First-principles data

Calculations on the CrB-type CaSi(110) surface (Cmcm, #63) (Ca-terminated, with Si beneath) with r2SCAN meta-GGA yield a surface energy per unit area of 1.1 J/m2.
With r2SCAN meta-GGA, we obtain for HfRh3Al2 intermetallic (P4/mmm, #123) an ε_2 at 3 eV excluding the intraband (Drude) term of 12 and an ε_2 at 5 eV excluding the intraband (Drude) term of 8.0.
With r2SCAN+U+rVV10 shifted to the HSE06 gap, we obtain for the sodium silver chromium bromide NaAg2CrBr6 (R3, #146) a theoretical optical absorption onset relative to E_g of 0.02 eV, a photon energy hν at the 10 per micron onset of direct absorption of 2.55 eV, an α_dir(589 nm) of 0.00 per μm and an ideal solar cell efficiency for a 0.5 μm thick absorber with direct absorption only of 15.7 %.
With r2SCAN meta-GGA, we obtain for the lanthanum copper indium selenide La2CuInSe5 (Pnma, #62) a compression modulus of 69 GPa.
With HSE06 hybrid DFT, we obtain for Al2PAs (P3m1, #156) (at 2 GPa) a theoretical E_gap of 2.4 eV.
Calculations on MgZn4Te2Se3 (Cm) with DFT (PBEsol) yield a lowest zone-center optical phonon frequency (negative if imaginary) of 42.44 1/cm.
Calculations on B2 ErMg(110) on top of γ-Sr2GeSe4(100) with r2SCAN+rVV10 with HSE06 band edges (remark: this method failed a lab check: a barrier's change between two metals on one substrate; 4f levels left out) yield an n-type barrier height of 0.0459 eV and a p-type barrier height of 2.59 eV.
With r2SCAN meta-GGA, we obtain for La8NiRh5 intermetallic (I-4, #82) a ⟨V_Bader⟩(La) of 23.7 Å3, a ⟨V_Bader⟩(Ni) of 25.8 Å3 and a ⟨V_Bader⟩(Rh) of 29.3 Å3.
With r2SCAN meta-GGA, we obtain for Y2CrTcSi2C (Cm) a Cr-site V_zz of -2.37 ×10²¹ V/m², a η_Q(Cr) of 0.24, a modulus of the chromium nuclear quadrupole coupling e²Qq/h of 8.59 MHz, a highest nuclear quadrupole resonance frequency of chromium of 4.34 MHz, a Tc-site V_zz of 5.32 ×10²¹ V/m² and a η_Q(Tc) of 0.39.
Calculations on the calcium copper oxide CaCu2O2 (I4_1/amd, #141) with r2SCAN meta-GGA yield a theoretical E_gap of 1.7 eV.
With r2SCAN meta-GGA, we obtain for MgHg7S4Se4 (P3m1, #156) (+2.4% biaxial strain in the (11-20) plane) a strain energy E_s of 6.804 meV per atom and a half-trace of the in-plane stress tensor (compression negative) of 1.725 GPa.
Calculations on Pd5AuIn6 intermetallic (Cmmm, #65) with r2SCAN meta-GGA yield an indium 5p occupation number per atom of 2.1 and a barycentre of the filled part of the In 5p band referenced to the Fermi energy of -4.01 eV.
With r2SCAN meta-GGA, we obtain for Ba2Au6AlGe (Immm) a ⟨V_Bader⟩(Ba) of 27.4 Å3, a ⟨V_Bader⟩(Au) of 29.2 Å3, a ⟨V_Bader⟩(Al) of 6.2 Å3 and a ⟨V_Bader⟩(Ge) of 15.3 Å3.
Calculations on Rh10SnPb intermetallic (C2/m, #12) (-1% uniaxial strain along [100]) with r2SCAN meta-GGA yield an a-axis lattice constant of 7.707 angstrom, a lattice constant b of 7.850 angstrom, a c-axis length of 6.189 angstrom, a mass per unit volume of 12.64 g/cm³, a ⟨d_NN⟩ of 2.686 angstrom and a minimum first-shell distance around Rh of 2.630 angstrom.
Calculations on Pb substituting for Ga in LaZrNi4Ga2 (P-6m2) (1 in 8) with DFT (PBEsol) yield an energy of substitution of 1.3 eV.
Calculations on C12H4N2Se2 (P-1, #2) with HSE06+D3 yield a volume of 14 Å3/atom.
With r2SCAN meta-GGA, we obtain for V6Ga2Al intermetallic (P-1, #2) a L* (CIELAB colour) of 78, an a* coordinate in CIELAB color space of 2, a color parameter b* of 0.00 and a CIELAB chroma C* of 2.
Calculations on the strontium lanthanum iron oxide SrLa3Fe4O12 (Pm, #6) with r2SCAN+U yield a mass per unit volume of 6.36 g/cm³.
Calculations on the potassium plutonium zirconium telluride K4Pu3ZrTe8 (R-3m, #166) with r2SCAN+rVV10 yield an abs(m_spin) on Pu (SOC) of 4.90 μ_B, an abs(m_spin) on Zr (SOC) of 0.30 μ_B and a net spin magnetic moment including spin–orbit interaction of 15.57 μB per formula unit.
With r2SCAN meta-GGA, we obtain for YRh2Zn intermetallic (Fm-3m, #225) a ⟨V_Bader⟩(Y) of 12.9 Å3, a ⟨V_Bader⟩(Rh) of 19.8 Å3 and a ⟨V_Bader⟩(Zn) of 13.3 Å3.
Calculations on the platinum gallium arsenide Pt3Ga2As (Pnma, #62) with r2SCAN meta-GGA yield a mass per unit volume of 13.58 g/cm³, a decomposition energy ΔE_d (compound minus competing phases) of 44 meV per atom, an E_coh of 4.87 eV per atom and a density of states at the Fermi energy of 0.27 per eV per atom.
Calculations on the niobium selenide NbSe2 (P6_3mc, #186) with rev-vdW-DF2 yield a volume of 22 Å3/atom. In experiments on NbSe2 (P-6m2), the volume is 22.24 Å³/atom (diffraction).
With r2SCAN shifted to the HSE06 gap, we obtain for Ra2Cu2O3 (C2/m) a photon energy hν at the 1 per micron onset of direct absorption of 3.66 eV, a theoretical optical absorption onset relative to E_g of 0.57 eV, a photon energy hν at the 10 per micron onset of direct absorption of 4.22 eV, an α_dir(589 nm) of 0.00 per μm and an ideal solar cell efficiency for a 0.5 μm thick absorber with direct absorption only of 0.7 %.
Calculations on the (100) surface of Ti2CrPt (P4/mmm) (ending in half a plane of Ti over CrPt) with r2SCAN meta-GGA yield a m_loc of the uppermost Ti sites of 0.82 μ_B.
With mBEEF, we obtain for Ca4Sn3O10 (I4/mmm) a formation energy from the elements of -2.5 eV per atom.
Calculations on Yb2CuGe4O12 (P-1, #2) with r2SCAN meta-GGA yield a band gap pressure coefficient of -6.4 meV/GPa, a theoretical bandgap volume deformation potential α_V of 0.57 eV, a theoretical dE_g^dir/d ln V of 0.51 eV, a volume dependence of the magnetic moment, ∂ln m/∂ln V of 0.00 and a B of 89.1 GPa.
With PBEsol, at the ground state's structure, we obtain for the sodium gadolinium oxide NaGdO2 (R-3m, #166) an estimated E_C − E_5d(Ce³⁺) of 0.13 eV.
With r2SCAN meta-GGA, we obtain for Y2Cu2Se (R-3m) a L* (CIELAB colour) of 66, an a* coordinate in CIELAB color space of 28, a color parameter b* of 15 and a CIELAB chroma C* of 32.
Calculations on GeO2 (Pna2_1, #33) (-0.5% uniaxial strain along [100]) with DFT-LDA yield a volume of 14 Å3/atom. When unstrained GeO2 (P42/mnm) is measured, the volume is 9.26 Å³/atom (diffraction).
Calculations on Zr2Ni2AlBi intermetallic (I-42d, #122) with r2SCAN meta-GGA yield a per-axis rms displacement of Zr atoms from equilibrium at 0 K of 0.035 angstrom, a per-axis rms displacement of Ni atoms from equilibrium at 0 K of 0.040 angstrom, a per-axis rms displacement of Al atoms from equilibrium at 0 K of 0.049 angstrom and a per-axis rms displacement of Bi atoms from equilibrium at 0 K of 0.029 angstrom.
Calculations on the palladium selenide PdSe (P4_2/mbc, #135) with optB88-vdW yield a formation energy from the elements of -0.3 eV per atom.
With r2SCAN+U, we obtain for Zn(VO)2(PO4)2 (Fdd2) a spontaneous magnetization of 0.15 T.